Calculated properties

Compound	Space group	Case	Functional	Remark	Result	observed
CoCl2	P-3m1	on the lattice of CoBr2	hybrid DFT (HSE06)	-	largest spin moment on one atom 2.696 μB	unstrained CoCl2 (R-3m): ordered moment 3.15 μB (for Co, 4.2 K)
MnO2	I41/amd	-	DFT-PBEsol	not the ground state	largest spin moment on one atom 2.699 μB; energy relative to the Fd-3m structure 33.10 meV/atom	MnO2 (rutile, P42/mnm): ordered moment 2.34 μB (for Mn, neutron scattering)
rhombohedral BiFeO3	-	at 10 GPa	WC	-	largest spin moment on one atom 3.439 μB	BiFeO3 (R3c) at ambient pressure: ordered moment 3.8 μB (for Fe, approximate)
hafnium vanadium oxide HfVO4	F222	-	DFT-PBE	-	largest spin moment on one atom 0.993 μB	-
Bi2Sb2S3Te3	-	Ti-on-Sb substitution (Ti_Sb) (6-fold site) in a sheet, 1 of 4 replaced	revPBE	-	largest spin moment on one atom 0.565 μB	-
Mn4Se3Te	Pmm2	ε = -3.6% along [100], all other strain components zero	r2SCANh	-	largest spin moment on one atom 4.355 μB	-
MnSTe	P2/m	-	hybrid DFT (HSE06)	-	largest spin moment on one atom 3.694 μB	-
silver indium gallium telluride Ag2InGaTe4	I-4	Ge-on-Ga substitution (Ge_Ga), 1 of 4 replaced	HSEsol	-	largest spin moment on one atom 0.103 μB	-
zinc manganese sulfide ZnMnS2	P3m1	-	DFT-PBEsol	-	largest spin moment on one atom 4.224 μB	-
hafnium manganese arsenide Hf4MnAs	P4/mcc	-	DFT-PBE	-	largest spin moment on one atom 0.000 μB	-
bismuth scandium iron oxide Bi2ScFeO6	R3	superlattice with 2/2 periodicity	AM05	-	largest spin moment on one atom 3.955 μB	-
Mn2SeTe	P-6m2	+1% biaxial strain in the (11-20) plane	BLYP	-	largest spin moment on one atom 3.944 μB	-
TiVS2Se2	-	sheet	DFT-PBEsol	doubtful	largest spin moment on one atom 0.192 μB	-
cadmium manganese sulfide CdMnS2	Cm	-2.4% strain applied along the [010] axis	DFT-PBE	-	largest spin moment on one atom 4.001 μB	-
cobalt bromide CoBr2	-	2D slab, two stacked monolayers, same orientation, bromine above deeper-lying bromine	vdW-DF2	-	largest spin moment on one atom 2.503 μB; binding energy of the two layers 0.288 J/m²	-
vanadium hafnium tantalum oxide VHf2TaO8	Cmm2	-	LAK	-	largest spin moment on one atom 1.826 μB	-